First-principles data

Crystal; Symmetry; Case; Theory; Remark; Result; measured
KSb2; C2/m, no. 12; electrons as charge carriers; r2SCAN + spin-orbit coupling; The undoped crystal's own electrons and holes change the coefficient by 10 μV/K or more up to 10¹⁸ per cm³ at 600 K and up to 10¹⁹ at 900 K, and the second set's often at heavier doping and lower temperature too. Those values hang on the gap, and on giving electrons and holes the same relaxation time. r2SCAN usually makes a gap too narrow. HSE06 gives these bands a gap of 0.64 eV; "thermoelectric power (TEP) at 300 K with doping of 1e+18 per cubic centimetre -340 μV K⁻¹; thermoelectric power (TEP) at 300 K with doping of 1e+19 per cubic centimetre -159 μV K⁻¹; thermoelectric power (TEP) at 300 K with doping of 1e+20 per cubic centimetre -68 μV K⁻¹; thermoelectric power (TEP) at 300 K with doping of 1e+21 per cubic centimetre -29 μV K⁻¹"; -
SrFePdAl5; Imm2, no. 44; -; DFT (r2SCAN); -; "zz component of the Sr electric-field-gradient tensor in its principal axis system 5.71 ×10²¹ V/m²; EFG asymmetry parameter η at the Sr site 0.10; absolute value of eQV_zz/h at the strontium nucleus 42.1 MHz; highest pure quadrupole resonance frequency of strontium 7.02 MHz; zz component of the Fe electric-field-gradient tensor in its principal axis system 2.57 ×10²¹ V/m²; EFG asymmetry parameter η at the Fe site 0.64"; -
HfW2O8; P-3m1, no. 164; -; r2SCAN+rVV10; -; "distance to the convex hull 77 meV per atom; atomisation energy per atom 6.88 eV atom⁻¹; mass density 6.62 g/cm^3; formation energy with SOC -2.662 eV atom⁻¹"; -
perovskite SrGeO3; -; -; r2SCAN0; -; computed band gap 3.6 eV; band gap = 2.7 eV (cubic perovskite)
Y5Si3H; P63/mcm; (10-12) surface; DFT (r2SCAN); -; γ_surf 1.1 J m⁻²; -
MoPt6Ga; P4/mmm; -; DFT (r2SCAN); -; "ρ × λ (worst axis) 26.8 ×10⁻¹⁶ Ω m²; transport spin polarization 52 %"; -
Ca2SnSbN; P4/mmm, no. 123; -; DFT (r2SCAN); -; "reflectivity (450 nm) 46 %; reflectivity (550 nm) 52 %; reflectivity (633 nm) 51 %; reflectivity (650 nm) 51 %"; -
ordered Hf0.875Zr0.125O2; P1, no. 1; F_O, crystallographic site 1a located at 0.19, 0.55, 0.4; r2SCAN with HSE06 band edges; -; "ZPL position for hole capture by a center of charge 0 5.07 eV; lattice reorganization energy λ (h⁺ capture, initial q = 0) 0.91 eV; mean phonon energy Eph for capture of a hole by the 0 charge state 67 meV; Huang–Rhys factor (lower bound) for hole capture in the 0 charge state 13.6; classical barrier for nonradiative hole capture in charge state 0 4.74 eV; emission maximum assuming radiative hole capture by a center of charge 0 4.16 eV"; -
IrCo3Ag; R3m, no. 160; -; SevenNet-l3i5 (machine-learned potential); -; softest optical mode frequency at q = 0 (negative if unstable) 47.38 cm⁻¹; -
Sc5Co2In4; Pbam, no. 55; -; DFT (r2SCAN); -; "nearest-neighbour bond length d(Sc–Co) 2.56 Å; nearest-neighbour bond length d(Co–In) 2.78 Å; nearest-neighbour bond length d(Sc–In) 2.99 Å"; -
AlTa3N6; Cm, no. 8; -; DFT (r2SCAN); -; "mass density 7.94 g/cm^3; signed distance to the hull of all other phases (positive above) 118 meV per atom; atomisation energy per atom 6.85 eV atom⁻¹"; -
Pt4Cu4Au5; I4/m, no. 87; -; DFT (r2SCAN); -; "N_5d(EF) of Pt in states/(eV·Pt atom) 0.65; N_3d(EF) of Cu in states/(eV·Cu atom) 0.16; N_5d(EF) of Au in states/(eV·Au atom) 0.079"; -